Simulation summary

compound & symmetry & case & experimental value & method & remark & result \\
\hline
Y5Ru2O12(11-2) & No. 12 & top layer O, then RuO4 & - & r²SCAN & - & energy of occupied surface states above the valence band maximum 0.48 eV; mean tensile surface stress (τ_11 + τ_22)/2 2.0 N/m \\
crystalline Nb3Be/HfO2, with 7 interfacial O atoms per nm² & - & - & - & r2SCAN with HSE06 band edges & a learned potential made the glass; doubtful & Φ_Bp 4.117 eV \\
tantalum pentoxide & No. 65 & - & Ta2O5 (Amm2): band gap = 4.0 eV (powder, diffuse reflectance) & HSE & - & theoretical direct band gap 4.307 eV \\
SrMnTeO6 & No. 149 & - & - & TASK & - & theoretical E_g 2.39 eV \\
FeWO4Cl & No. 129 & - & - & r²SCAN & - & Weiss constant θ -236 K \\
Ag5Au4Sn & No. 12 & - & - & r²SCAN & - & average volume per atom 18.0 Å3/atom \\
Pd5PtAg2 & No. 71 & - & - & EAM (force field) & - & K_0 177 GPa \\
Na2SrI2Br2 & No. 12 & - & - & r2SCAN+rVV10 & - & conduction-band effective mass 0.33 m₀ \\
K3Sb2(110) & No. 15 & 19.3 Å thin film & - & GGA-PBEsol & - & specific surface energy 0.18 J/m2 \\
YSc3O8 & No. 8 & +1.6% (010) biaxial strain & - & GGA-PBEsol & - & lowest optical phonon frequency at Γ (imaginary shown as negative) 142.7 cm^-1; orientationally averaged electronic relative permittivity ε_r,∞ 4.742; static refractive index n(0) averaged over directions 2.178 \\
Hf2TiIrAu2Al3 & No. 38 & - & - & r²SCAN & - & volume-normalised absorption cross-section of a small spherical particle in water over 400–700 nm 15 μm²/μm³; volume-normalised absorption cross-section of a small spherical particle in water over 700–1350 nm 4.8 μm²/μm³ \\
Y2SnCl8 & No. 12 & - & - & r2SCAN+rVV10 shifted to the HSE06 gap & - & refractive index at 589 nm at 42° to the c axis 1.96; b-axis refractive index at 589 nm 2.08; n(589 nm) at 41° from the a axis 2.12 \\
Ti2TaZn3 & No. 123 & - & - & r²SCAN & - & net spin moment 0.00 Bohr magnetons per atom \\
barium orthogermanate & No. 14 & holes & - & HSE06 + SOC & - & max. power factor/τ (T = 300 K) 5.8 ×10¹⁰ W/(m K² s); max. power factor/τ (T = 600 K) 8.3 ×10¹⁰ W/(m K² s); max. power factor/τ (T = 900 K) 10 ×10¹⁰ W/(m K² s) \\
NbP(103) on MgGeO3(110) & - & - & - & r2SCAN+rVV10 & - & smallest cross-interface atomic separation 2.10 Å; interface dipole Δ 0.72 eV \\
RbLa2Ti2TaO10 & No. 99 & - & - & r2SCAN shifted to the HSE06 gap & - & direct absorption onset at α = 1 μm⁻¹ 4.58 eV; theoretical offset of the absorption onset above the band gap 0.85 eV; direct absorption onset at α = 10 μm⁻¹ 4.94 eV; α at 589 nm (direct transitions only) 0.00 per μm; limiting efficiency of a 0.5-micrometre-thick solar cell based on the direct absorption spectrum 0.0 % \\